DFT results

strontium zinc oxide (SrZnO2) (space group Cmcm)
functional: DFT (r2SCAN)
mass per unit volume: 4.80 g cm⁻³
energy relative to competing phases: 173 meV/atom
atomization energy per atom: 4.39 eV per atom

B2EuF2O3 (space group P21/c)
functional: r²SCAN+U, with Eu²⁺ and U = 5 eV
lowest-lying empty 4f level position calculated with r2SCAN + Hubbard U: 13.7 eV
r2SCAN+U energy of the highest occupied 4f state: 2.8 eV

barium zinc germanide Ba2ZnGe3 (space group Imm2)
functional: r²SCAN+rVV10
mass per unit volume: 5.70 g cm⁻³
energy relative to competing phases: 19 meV/atom
atomization energy per atom: 3.67 eV per atom
DOS at EF: 0.33 per eV per atom

HfZrSe4 (space group I-4m2), at 4.5 GPa
functional: DFT-PBE
lowest zone-centre optic mode frequency (negative when imaginary): 47.89 1/cm

B2CEuNi2 (space group I4/mmm)
functional: DFT-PBE
mass per unit volume: 7.44 g cm⁻³
energy relative to competing phases: -16 meV/atom
atomization energy per atom: 5.69 eV per atom
DOS at EF: 0.64 per eV per atom

potassium disilicate (K2Si2O5) (space group R32)
functional: DFT (r2SCAN)
ΔEf: -2.73 eV per atom
experimental value: K2Si2O5 (phase not stated): formation enthalpy -574.7 kcal/mol (single crystal, 298 K)

SSeSn, 2D form, 2L, parallel, top-layer S over bottom-layer Se
functional: PBE+D3(BJ)
interlayer binding energy of the bilayer: 0.197 J/m^2

ordered Al1.5Ga0.5O3 (space group Cm)
functional: DFT-PBEsol
cell parameter a: 11.96 angstrom
lattice constant b: 2.958 angstrom
c-axis lattice parameter: 5.678 angstrom

fluorite-type strontium fluoride, under biaxial strain of +1.5% in the (110) plane
functional: PET-OMAD-S (machine-learned potential)
mean κ_lat (T = 300 K): 5.818 W/mK
Tr(κL)/3 at room temperature with zero isotopic mass variance: 5.824 W/mK
experimental value: unstrained SrF2 (Fm-3m): thermal conductivity 9.3 W/(m K) (300 K)

rubidium copper tantalum sulfide Rb2CuTaS4 (space group Fddd)
functional: r²SCAN+rVV10 with independent particles and HSE06's gap
ion-clamped dielectric constant within the independent-particle approximation (IPA): 4.58
Abbe number Vd: 12.1
spread of the absorption onset energy E_onset between polarisations: 0.22 eV
maximum theoretical power conversion efficiency (PCE) of a solar absorber layer 500 nm thick: 2.0 %
absorption coefficient at 589 nm: 0.00 per μm

Y-Pt-Pb compound YPt2Pb (space group P63/mmc)
functional: DFT (r2SCAN)
ΔEf: -0.86 eV per atom

Si (space group C2/m), +3.6% uniaxial strain along [100], other dimensions held
functional: PBE0@PBE
calculated direct gap Eg,dir: 1.822 eV
experimental value: unstrained Si (Fd-3m): smallest direct gap 3.37 eV (0 K, at Gamma point)

CsCl-type InRh (space group Pm-3m)
functional: SevenNet-0 (machine-learned potential)
remark: without LO-TO splitting
ω_max(Γ): 149 1/cm

B3C2Y2 (space group Cmmm)
functional: r²SCAN+rVV10
energy width of the hyperbolic regime: 0.00 eV
chroma C*: 7
lightness index L*: 63
a* (redness/greenness): 6
b* color value (+ yellow, − blue): 4
smallest eigenvalue of the plasma frequency tensor: 4.13 eV

B2CCo2Y (space group I4/mmm)
functional: linear response in PBEsol
λe-ph: 0.28

copper technetium chloride Cu2TcCl6 (space group R-3), double counting: following, kelvin: 600
functional: PBEsol+DMFT at 600 K
proportion of states on the magnetic ions at the poorer edge of the DMFT band gap, defined as 0 if the gap is absent or set by a broad band: 3 %

lithium strontium beryllium fluoride Li2SrBeF6 (space group P1)
functional: hybrid DFT (HSE06)
mean atomic volume: 12.1 Å^3/atom

Li4Ca5C2 (space group I4/mmm)
functional: r²SCAN+rVV10
calculated band gap: 0.00 eV

IMnSbSe2 (space group C2/m)
functional: hybrid DFT (HSE06)
calculated band gap: 1.84 eV

gallium (Ga) (space group Cmce)
functional: MACE-MPA-0 (machine-learned potential)
lowest zone-centre optic mode frequency (negative when imaginary): 61.71 1/cm

cadmium chloride (CdCl2) (space group Pnnm)
functional: DFT-PBEsol
mean atomic volume: 24.4 Å^3/atom
experimental value: CdCl2 (R-3m): volume 24.94 Å³/atom (diffraction)

rubidium nickel palladium fluoride Rb2NiPdF6 (space group P4/mmm)
functional: r²SCAN+U
maximum atomic magnetic moment μ_max: 1.73 Bohr magnetons
saturation magnetisation μ_0M_s: 0.00 T
energetic preference for ferromagnetism over the lowest-lying alternative ordering: -222 meV per magnetic atom

potassium iron arsenide KFe2As2 (space group I4/mmm)
functional: DFT (r2SCAN)
mass per unit volume: 4.62 g cm⁻³
energy relative to competing phases: -80 meV/atom
atomization energy per atom: 3.58 eV per atom

sodium cobalt iridium sulfide Na2CoIrS4 (space group C2/m)
functional: hybrid DFT (HSE06)
calculated minimum direct energy gap: 1.61 eV